DFT results

monoclinic NpSb2O6 [C2/m] by r2SCAN+rVV10 shifted to the HSE06 gap → calculated absorption onset energy minus bandgap 0.51 eV, lowest photon energy with direct absorption coefficient α_dir ≥ 10 μm⁻¹ 2.87 eV, optical absorption coefficient for vertical transitions at a wavelength of 589 nm 0.014 per μm, maximum theoretical PV efficiency for a 0.5-micrometer-thick absorber (direct absorption only) 11.4 %
BaSn(AsO4)2 [P-3] by r2SCAN → average volume per atom 14.7 Å³ per atom
tetragonal Zr2Pt2In [P4_2/mnm] by r2SCAN → mean interband ε″ (800–2500 nm) 38
monoclinic C2H5K2NO5S2 [P2_1/c] by HSE06 → calculated minimum direct band gap 5.64 eV, calculated fundamental gap including spin–orbit effects 5.59 eV
LaCoNi [P-6m2] by r2SCAN → La 5d PDOS at E_F (states/eV/La atom) 0.14, La 4f PDOS at E_F (states/eV/La atom) 0.014, Co 3d PDOS at E_F (states/eV/Co atom) 0.12, Ni 3d PDOS at E_F (states/eV/Ni atom) 0.083
monoclinic Mg2VO4 [C2/m] by rMS-RPBEl → largest local magnetic moment (spin contribution) 1.011 μB
cubic Ti6Ga2O [Fm-3m] by vdW-DF-cx (remark: doubtful: the gap is so narrow that the bands may be crossed or inverted) → calculated band gap E_g 0.07 eV
InSbS3 [Cmc21] by MS1 (remark: doubtful: it includes the strain energy of another functional's geometry) → enthalpy of formation -0.35 eV/atom
monoclinic ordered ZrS1.25Se0.75 [Pm] by rVV10 → lowest zone-center optical phonon frequency (negative if imaginary) 26.57 cm-1
rhombohedral SrCO3 [R3m] by PBEsol → average volume per atom 12.7 Å³ per atom; vs experimental value: SrCO3 (Pnma): volume = 12.95 Å³/atom (diffraction)
monoclinic ThMoTe2O9 [C2/c] by r2SCAN → energy above the hull (EAH) 0.0 meV atom⁻¹, cohesive energy (E_coh) 5.34 eV/atom, density ρ 6.19 g/cc, SOC-corrected formation energy -2.126 eV/atom
cubic Ti2TaMo [F-43m] by r2SCAN → absorptive part of the interband relative permittivity at 3 eV 17, absorptive part of the interband relative permittivity at 5 eV 15
Y2NiAu3 [Pmm2] by r2SCAN → number of electrons in occupied 4d states per Y atom 2.1, occupied Y 4d band center relative to the Fermi level -2.79 eV, number of electrons in occupied 3d states per Ni atom 8.9, occupied Ni 3d band center relative to the Fermi level -1.30 eV, number of electrons in occupied 5d states per Au atom 9.6, occupied Au 5d band center relative to the Fermi level -4.94 eV
tetragonal Hf2RhZn [P4/mmm] by HSE06 (remark: doubtful: it includes the strain energy of another functional's geometry) → enthalpy of formation -0.58 eV/atom
monoclinic HfTaSe4 [C2/m] by r2SCAN+rVV10 → average volume per atom 23.5 Å³ per atom
monoclinic KTiTe2 [P2/c] by r2SCAN (remark: the magnetic order is undecided) → magnetic moment per atom 0.25 Bohr magnetons per atom
tetragonal Cd15PbGe8Si8P32(112) surface [P-4] by r2SCAN (remark: may be polar) → surface formation energy 0.80 J/m2
triclinic GaPSeS3 [P1], Se_{S}, 1a position with (x, y, z) = (0.15, 0.09, 0.74) by r2SCAN with HSE06 band edges (remark: further charges may be stable) → charge-state transition level (0/1+) referenced to the VBM 0.13 eV, charge-state transition level (0/1+) under the CBM 3.00 eV
Ta2Mn3Sn [P63/mmc] by r2SCAN → number of electrons in occupied 5d states per Ta atom 4.1, occupied Ta 5d band center relative to the Fermi level -2.05 eV, number of electrons in occupied 3d states per Mn atom 5.7, occupied Mn 3d band center relative to the Fermi level -2.85 eV, number of electrons in occupied 5s states per Sn atom 1.3, occupied Sn 5s band center relative to the Fermi level -8.90 eV
tetragonal BaMg2Hf2O7 [I4/mmm] by r2SCAN → m_e* 0.57 m₀
tetragonal Ta4ZrC4 [I4/m] by PET-MAD-S 1.6 (machine-learned potential) → enthalpy of formation -0.79 eV/atom
GaTaO4 [C2/m] by r2SCAN shifted to the HSE06 gap → n(589 nm) at 9° from the a axis 1.94, refractive index n_b at 589 nm 1.97, refractive index at 589 nm approximately along c* 2.01
triclinic P4S10 [P-1] by r2SCAN+rVV10 → enthalpy of formation -0.21 eV/atom; vs experimental value: formation enthalpy = -0.22876 eV/atom (298 K)
orthorhombic Ru2PtGa3 [Cmmm] by r2SCAN → (ρλ)_max (worst transport axis) 20.8 ×10⁻¹⁶ Ω m²